| compound | symmetry | system | lab value | theory | result |
|---|---|---|---|---|---|
| CdHgZnTe$_3$ | P3m1 | - | - | PET-OMAD-S (machine-learned potential) | elastic constant C44 13.31 GPa; Poisson's ratio (Hill average) 0.342; longitudinal speed of sound in a polycrystal 3.107 km/s; transverse speed of sound in a polycrystal 1.524 km/s; elastic Debye temperature 160.1 K |
| MgO | Fm$\bar{3}$m | - | C44 160 GPa (rocksalt, extrapolated to athermal (static) limit), Poisson's ratio 0.185 (isotropic average of measured elastic constants), longitudinal speed of sound 9.661 km/s, transverse speed of sound 6.041 km/s (periclase, single crystal, 298 K, isotropic average from single-crystal data), Debye temperature 942 K (periclase) | GGA-PBEsol | elastic constant C44 146.1 GPa; Poisson's ratio (Hill average) 0.187; longitudinal speed of sound in a polycrystal 9.609 km/s; transverse speed of sound in a polycrystal 5.963 km/s; elastic Debye temperature 929.8 K |
| RuPtAgAl | F$\bar{4}$3m | - | - | r2SCAN meta-GGA | elastic constant C44 88.19 GPa; Drude plasma energy (mean over directions) 5.182 eV; resistivity times mean free path, ρλ (mean over directions) 7.796 10⁻¹⁶ Ω m²; Poisson's ratio (Hill average) 0.367; longitudinal speed of sound in a polycrystal 4.792 km/s; transverse speed of sound in a polycrystal 2.196 km/s |
| rock-salt ZrB | Fm-3m | - | - | GGA-PBEsol | elastic constant C44 55.39 GPa; Poisson's ratio (Hill average) 0.282; longitudinal speed of sound in a polycrystal 6.963 km/s; transverse speed of sound in a polycrystal 3.838 km/s; elastic Debye temperature 523.5 K |
| fluorite-type PtGa$_2$ | - | cell parameters taken from AuGa$_2$ | - | revPBE | elastic constant C44 26.76 GPa; Poisson's ratio (Hill average) 0.321; longitudinal speed of sound in a polycrystal 3.079 km/s; transverse speed of sound in a polycrystal 1.580 km/s; elastic Debye temperature 192.1 K |
| tetragonal LaC$_2$ | - | - | - | PET-OMat-S (machine-learned potential) | elastic constant C44 7.89 GPa; Poisson's ratio (Hill average) 0.348 |
| wurtzite HgSe | P63mc | - | HgSe (F-43m): Poisson's ratio 0.361 (isotropic average of measured elastic constants), Debye temperature 151 K (from elastic constants, 10 MHz pulse-echo elastic constants) | PET-OMAD-S (machine-learned potential) | elastic constant C44 11.05 GPa; Poisson's ratio (Hill average) 0.382; longitudinal speed of sound in a polycrystal 2.869 km/s; transverse speed of sound in a polycrystal 1.252 km/s; elastic Debye temperature 137.3 K |
| CdAg | Pm-3m | on the lattice of MgAg | - | GGA-PBE | elastic constant C44 55.98 GPa; Poisson's ratio (Hill average) 0.393 |
| delafossite CuScO2 | R-3m | - | - | GGA-PBEsol | elastic constant C44 18.84 GPa; highest zone-centre vibration of the computed cell 692.8 cm⁻¹; Poisson's ratio (Hill average) 0.359; longitudinal speed of sound in a polycrystal 6.739 km/s; transverse speed of sound in a polycrystal 3.161 km/s; elastic Debye temperature 455.2 K |
| MgPb$_2$S$_2$Se | I4/mmm | - | - | PET-OMAD-S (machine-learned potential) | elastic constant C44 3.50 GPa; Poisson's ratio (Hill average) 0.355 |
| VCoSi | F$\bar{4}$3m | - | - | GGA-PBEsol | elastic constant C44 118.2 GPa; Poisson's ratio (Hill average) 0.272; longitudinal speed of sound in a polycrystal 7.772 km/s; transverse speed of sound in a polycrystal 4.347 km/s; elastic Debye temperature 615.2 K |
| Au | Fm-3m | at 1.5 GPa | Au (Fm-3m) at ambient pressure: C44 42.6 GPa (single crystal, 300 K), Poisson's ratio 0.42, longitudinal speed of sound 3240 m/s (293 K, hard drawn), transverse speed of sound 1200 m/s (293 K, hard drawn), Debye temperature 164 K (calorimetric) | GGA-PBEsol | elastic constant C44 39.16 GPa; Poisson's ratio (Hill average) 0.432; longitudinal speed of sound in a polycrystal 3.366 km/s; transverse speed of sound in a polycrystal 1.161 km/s; elastic Debye temperature 153.3 K |
| NaCl-type SnSb | - | - | - | GGA-PBEsol | elastic constant C44 16.02 GPa; Drude plasma energy (mean over directions) 8.943 eV; resistivity times mean free path, ρλ (mean over directions) 8.912 10⁻¹⁶ Ω m²; Poisson's ratio (Hill average) 0.292; longitudinal speed of sound in a polycrystal 3.710 km/s; transverse speed of sound in a polycrystal 2.010 km/s |
| LiBiSn$_2$O$_6$ | R3 | - | - | SevenNet-0 (machine-learned potential) | elastic constant C44 54.20 GPa; Poisson's ratio (Hill average) 0.284; longitudinal speed of sound in a polycrystal 4.996 km/s; transverse speed of sound in a polycrystal 2.745 km/s; elastic Debye temperature 387.3 K |
| TiMoCo6 | P-6m2 | - | - | SevenNet-l3i5 (machine-learned potential) | elastic constant C44 55.69 GPa; Poisson's ratio (Hill average) 0.372; longitudinal speed of sound in a polycrystal 5.695 km/s; transverse speed of sound in a polycrystal 2.571 km/s; elastic Debye temperature 382.2 K |
| rocksalt TiN | - | - | C44 170 GPa (cubic), Poisson's ratio 0.19 (polycrystal, 298 K), longitudinal speed of sound 9.4 km/s (Brillouin scattering), transverse speed of sound 5.72 km/s (Brillouin scattering), Debye temperature 636 K (rock-salt (B1)) | DFT-LDA | elastic constant C44 176.5 GPa; Poisson's ratio (Hill average) 0.230; longitudinal speed of sound in a polycrystal 10.36 km/s; transverse speed of sound in a polycrystal 6.136 km/s; elastic Debye temperature 968.7 K |
| B2 ScCu | Pm$\bar{3}$m | - | - | r2SCAN meta-GGA | elastic constant C44 50.28 GPa; Drude plasma energy (mean over directions) 5.521 eV; resistivity times mean free path, ρλ (mean over directions) 9.455 10⁻¹⁶ Ω m²; Poisson's ratio (Hill average) 0.305; longitudinal speed of sound in a polycrystal 5.361 km/s; transverse speed of sound in a polycrystal 2.838 km/s |
| PdHg$_2$ | P4/mmm | - | - | PET-OMAD-S (machine-learned potential) | elastic constant C44 32.68 GPa; Poisson's ratio (Hill average) 0.357; longitudinal speed of sound in a polycrystal 3.009 km/s; transverse speed of sound in a polycrystal 1.418 km/s; elastic Debye temperature 170.7 K |
| In$_2$BPAs$_2$ | I$\bar{4}$m2 | - | - | SevenNet-0 (machine-learned potential) | elastic constant C44 4.83 GPa; Poisson's ratio (Hill average) 0.411; Vickers hardness (empirical estimate) 1.677 GPa; longitudinal speed of sound in a polycrystal 3.727 km/s; transverse speed of sound in a polycrystal 1.450 km/s; elastic Debye temperature 174.5 K |
| wurtzite ZnO | P63mc | at 4 GPa | ZnO (P63mc) at ambient pressure: transverse speed of sound 2.945 km/s (300 K); ZnO (hexagonal (6mm), P63mc) at ambient pressure: C44 42.5 GPa (single crystal); ZnO (hexagonal, point group 6mm, P63mc) at ambient pressure: longitudinal speed of sound 6400 m/s (single crystal, extensional mode); ZnO (wurtzite, P63mc) at ambient pressure: Debye temperature 419.1 K (298 K, from elastic constants, Hill average of single-crystal elastic constants, ultrasonic pulse); ZnO (zincite, P63mc) at ambient pressure: Poisson's ratio 0.357 (polycrystal, 298 K, 99% dense, ultrasonic interferometry) | PET-OMAD-S (machine-learned potential) | elastic constant C44 30.63 GPa; Poisson's ratio (Hill average) 0.398; longitudinal speed of sound in a polycrystal 5.934 km/s; transverse speed of sound in a polycrystal 2.446 km/s; elastic Debye temperature 365.1 K |
| LaIn$_2$Sn | P4/mmm | cell parameters taken from LaSnPb$_2$ | - | PET-MAD-S 1.6 (machine-learned potential) | elastic constant C44 17.34 GPa; Poisson's ratio (Hill average) 0.264; longitudinal speed of sound in a polycrystal 2.844 km/s; transverse speed of sound in a polycrystal 1.611 km/s; elastic Debye temperature 173.1 K |
| zinc-blende ZnS | F-43m | - | C44 46.1 GPa (at room temperature, on a single crystal), Poisson's ratio 0.318 (isotropic average of measured elastic constants), longitudinal speed of sound 5.51 km/s (β), transverse speed of sound 2.56 km/s (sphalerite), Debye temperature 315 K (zincblende) | GGA-PBEsol | elastic constant C44 48.11 GPa; Poisson's ratio (Hill average) 0.308; longitudinal speed of sound in a polycrystal 5.442 km/s; transverse speed of sound in a polycrystal 2.869 km/s; elastic Debye temperature 356.3 K |
| RhPtAl$_2$ | P4/mmm | - | - | r2SCAN meta-GGA | elastic constant C44 102.3 GPa |
| Zr$_2$NbCN$_2$ | P3m1 | - | - | PET-OMAD-S (machine-learned potential) | elastic constant C44 184.9 GPa; Poisson's ratio (Hill average) 0.254; longitudinal speed of sound in a polycrystal 7.651 km/s; transverse speed of sound in a polycrystal 4.394 km/s; elastic Debye temperature 642.2 K |
| ordered Si$_{0.5}$Sn$_{0.5}$ | P3m1 | - | - | PET-OMAD-S (machine-learned potential) | elastic constant C44 24.28 GPa; Poisson's ratio (Hill average) 0.292; Vickers hardness (empirical estimate) 4.181 GPa; longitudinal speed of sound in a polycrystal 4.559 km/s; transverse speed of sound in a polycrystal 2.471 km/s; elastic Debye temperature 274.1 K |
| NiCu2Zn | P4/mmm | - | - | PET-OMAD-S (machine-learned potential) | elastic constant C44 92.45 GPa; Poisson's ratio (Hill average) 0.319; longitudinal speed of sound in a polycrystal 5.178 km/s; transverse speed of sound in a polycrystal 2.668 km/s; elastic Debye temperature 395.2 K |
| CdAg$_2$S$_2$ | P$\bar{3}$m1 | - | - | vdW-DF-C09 | elastic constant C44 38.73 GPa; Poisson's ratio (Hill average) 0.440 |
| WRu$_2$Al | Fm$\bar{3}$m | - | - | GGA-PBEsol | elastic constant C44 126.6 GPa; Drude plasma energy (mean over directions) 4.062 eV; resistivity times mean free path, ρλ (mean over directions) 9.003 10⁻¹⁶ Ω m²; Poisson's ratio (Hill average) 0.403 |
| InAuPdSn | P3m1 | - | - | PET-MAD-S 1.6 (machine-learned potential) | elastic constant C44 44.30 GPa; Poisson's ratio (Hill average) 0.379 |
| Al3P2As | I-4m2 | - | - | PET-OMat-S (machine-learned potential) | elastic constant C44 56.25 GPa; Poisson's ratio (Hill average) 0.261; Vickers hardness (empirical estimate) 6.631 GPa; longitudinal speed of sound in a polycrystal 6.991 km/s; transverse speed of sound in a polycrystal 3.978 km/s; elastic Debye temperature 471.8 K |
| Ga2PAs | R-3m | on the lattice of Al2PAs | - | PET-OMat-S (machine-learned potential) | elastic constant C44 55.01 GPa; Poisson's ratio (Hill average) 0.359; longitudinal speed of sound in a polycrystal 4.940 km/s; transverse speed of sound in a polycrystal 2.314 km/s; elastic Debye temperature 299.0 K |
| InB$_2$N$_2$P | I$\bar{4}$m2 | - | - | GGA-PBEsol | elastic constant C44 128.2 GPa; Poisson's ratio (Hill average) 0.241; Vickers hardness (empirical estimate) 17.83 GPa; longitudinal speed of sound in a polycrystal 8.261 km/s; transverse speed of sound in a polycrystal 4.826 km/s; elastic Debye temperature 723.9 K |